We ran MACE-MPA-0 (machine-learned potential) on CuOSc3 (space group Cmcm) (at 1.5 GPa) and found that its mean atomic volume is 16 Å³/atom. We ran r2SCAN+D3(BJ) on AsCaPSi (space group I212121) and found that its mean atomic volume is 22 Å³/atom. Experiment gives unstrained CrF7Na2Ni (Imma) a volume of 12.37 Å³/atom (diffraction). When CrF7Na2Ni (space group Imma) (-1.5% equibiaxial strain in (001)) is calculated with PBEsol, the mean atomic volume is 12 Å³/atom. Experiment gives Ba2N (R-3m) a volume of 35.03 Å³/atom (293 K, diffraction). We ran r2SCAN+rVV10 on dibarium nitride (Ba2N) (space group P-3m1) and found that its mean atomic volume is 35 Å³/atom. Measurements on K2OsO2Cl4 (I4/mmm) find a volume of 23.76 Å³/atom (diffraction). We ran r2SCAN on K2OsO2Cl4 (space group I4/mmm) and found that its mean atomic volume is 24 Å³/atom. We ran r2SCAN on TiNi2Rh (space group P4/mmm) and found that its mean atomic volume is 12 Å³/atom. When RhPtCu2 (space group C2/m) is calculated with r2SCAN, the mean atomic volume is 13 Å³/atom. When F5InSn (space group Immm) (+1.5% equibiaxial strain in (001)) is calculated with PBEsol, the mean atomic volume is 21 Å³/atom. When CaGeLa2O6 (space group R-3) is calculated with r2SCAN, the mean atomic volume is 13 Å³/atom. When Cu7Te2 (space group P-3m1) (no spin) is calculated with r2SCAN+rVV10, the mean atomic volume is 16 Å³/atom.